Computed values

[r2SCAN+U] MoxIr1−xO2 (x = 0.5) (P42/mnm, No. 136), random-alloy phase: E_mix = 13.9 meV atom⁻¹, Ω (regular solution model) = 0.167 eV per shared site, net spin magnetization = 0.27 Bohr magnetons per atom, theoretical density = 8.80 g cm⁻³, volume in excess of the Vegard's law prediction = -0.1 %
[r2SCAN+rVV10] InTe (indium(II) telluride) (C2/m, No. 12): cell volume per atom = 32.2 Å^3/atom; vs expt.: InTe (Fm-3m): volume = 29.22 Å³/atom (diffraction)